{"compound": "Ca3Rh3Zn", "space_group": "Cmcm, orthorhombic", "method": "r2SCAN", "shear modulus [GPa]": 31.3, "Young's modulus [GPa]": 81.8, "Poisson ratio": 0.31, "density [g/cm³]": 5.61, "hydrostatic bulk modulus [GPa]": 70.0, "universal anisotropy index": 0.15}
{"compound": "Ti3WIr2", "space_group": "P4/mmm, tetragonal", "method": "r2SCAN", "nearest neighbours (Ti–Ir) [Å]": 2.67, "nearest neighbours (Ti–W) [Å]": 2.69}
{"compound": "Pd6HfGe4", "space_group": "P-6m2, hexagonal", "method": "AM05", "density of states within about 0.4 eV of the Fermi level [states/eV per atom]": 0.362}
{"compound": "glassy Zn/Al-doped In2O3 (12 cation % Zn and 7 cation % Al)", "method": "r2SCAN+rVV10", "remark": "a learned potential made the glass", "harmonic heat capacity (100 K) [J/(g K)]": 0.173, "harmonic heat capacity (150 K) [J/(g K)]": 0.250, "harmonic heat capacity (200 K) [J/(g K)]": 0.309, "harmonic heat capacity (250 K) [J/(g K)]": 0.352, "harmonic heat capacity (300 K) [J/(g K)]": 0.382, "harmonic heat capacity (400 K) [J/(g K)]": 0.420}
{"compound": "Sr2Mn3As2O2", "space_group": "I-4m2, tetragonal", "system": "in the unit cell of Ba2Mn3As2O2", "method": "PBEsol+U", "calculated band gap [eV]": 0.00}
{"compound": "TlAgCd2Te3", "space_group": "P63/mmc", "system": "(21-30) surface", "method": "r2SCAN+rVV10", "surface energy [J/m2]": 0.34}
{"compound": "(110)-oriented V2SiO4 surface", "space_group": "Pnma, orthorhombic", "system": "outermost layer 2 O, subsurface SiO", "method": "r2SCAN+U", "moment within spheres of topmost atoms (V) [μB]": 1.34}
{"compound": "K2ZnSnSeTe3", "space_group": "Cm, monoclinic", "method": "MACE-MPA-0 (machine-learned potential)", "lowest optical phonon at the zone centre (negative if imaginary) [cm⁻¹]": 45.10}
{"compound": "YPd3In2", "space_group": "Pnma", "method": "r2SCAN", "states at the Fermi level [per eV per atom]": 0.36}
{"compound": "Al8SbAs7", "space_group": "F-43m, cubic", "system": "V_{Al} center, atomic position 16e: 0.13, 0.13, 0.13", "method": "HSE06", "remark": "further charges may be stable", "transition level above valence band (+3/+1) [eV]": 0.38, "transition level below conduction band (+3/+1) [eV]": 1.31, "transition level above valence band (+1/-1) [eV]": 0.86, "transition level below conduction band (+1/-1) [eV]": 0.83, "transition level above valence band (-1/-2) [eV]": 1.01, "transition level below conduction band (-1/-2) [eV]": 0.69}
{"compound": "NaLiTeSe3", "space_group": "P2_1/m, monoclinic", "method": "r2SCAN+rVV10", "distance to the next valence band [eV]": 0.08}
{"compound": "Rb2CdZnF6", "space_group": "Fm-3m, cubic", "method": "GAM", "static dielectric constant": 9.2}
{"compound": "La3SnTe2", "space_group": "C2/c, monoclinic", "method": "r2SCAN+rVV10", "shear modulus [GPa]": 30.6, "Young's modulus [GPa]": 77.7, "Poisson ratio": 0.27, "density [g/cm³]": 6.34, "hydrostatic bulk modulus [GPa]": 55.9, "universal anisotropy index": 2.3}
{"compound": "NH4Sb(PO4)F·H2O", "space_group": "P-1", "method": "r2SCAN+rVV10 shifted to the HSE06 gap", "refractive index at 589 nm (nearly perpendicular to the ab plane)": 1.63, "refractive index at 589 nm (at 39° from a)": 1.73, "refractive index at 589 nm (at 39° from b)": 1.73}
{"compound": "LaRhGe2", "space_group": "Cmcm, orthorhombic", "method": "r2SCAN", "bulk modulus [GPa]": 107}
{"compound": "KBaMnO4", "space_group": "Pnma, orthorhombic", "method": "r2SCAN+U shifted to the HSE06 gap", "refractive index at 589 nm (along a)": 1.95, "refractive index at 589 nm (along b)": 1.96, "refractive index at 589 nm (along c)": 1.94}
{"compound": "SrPdCuGa2", "space_group": "P4/nmm", "method": "r2SCAN", "interband ε2 (3 eV)": 5.3, "interband ε2 (5 eV)": 6.2}
{"compound": "ErAs", "space_group": "Fm-3m", "method": "r2SCAN", "volume [Å³/atom]": 23.7, "experiment": "volume 23.54 Å³/atom (diffraction)"}
{"compound": "BaV10O15", "space_group": "Cmce, orthorhombic", "method": "r2SCAN", "Curie Weiss temperature [K]": -248, "experiment": "Curie-Weiss temperature -1156 K (magnetic susceptibility)"}
{"compound": "Ni3B", "space_group": "R-3c", "system": "on the lattice of Ni3C", "method": "r2SCAN", "remark": "without LO-TO splitting", "highest zone-center phonon [cm-1]": 703}
{"compound": "YPS4", "space_group": "P-1", "system": "at 600 K", "method": "r2SCAN+rVV10", "lattice thermal conductivity [W/(m K)]": 1.2, "isotopically pure lattice thermal conductivity [W/(m K)]": 1.2, "lattice thermal conductivity in 100 nm grains [W/(m K)]": 0.99, "lattice thermal diffusivity [mm²/s]": 0.70, "isochoric heat capacity [MJ/(m³ K)]": 1.68, "heat capacity weighted anharmonic linewidth percent of frequency": 4.0}
{"compound": "Al2(PO4)(OH)3", "space_group": "C2/m", "method": "HSE06", "calculated band gap [eV]": 7.40}
{"compound": "Li2VO(SO4)2", "space_group": "I4cm", "method": "r2SCAN+U", "remark": "without LO-TO splitting", "highest zone-center phonon [cm-1]": 1312}
{"compound": "SrAlBr6", "space_group": "Fm-3m, cubic", "method": "MACE-MPA-0 (machine-learned potential)", "remark": "without LO-TO splitting", "highest zone-center phonon [cm-1]": 194}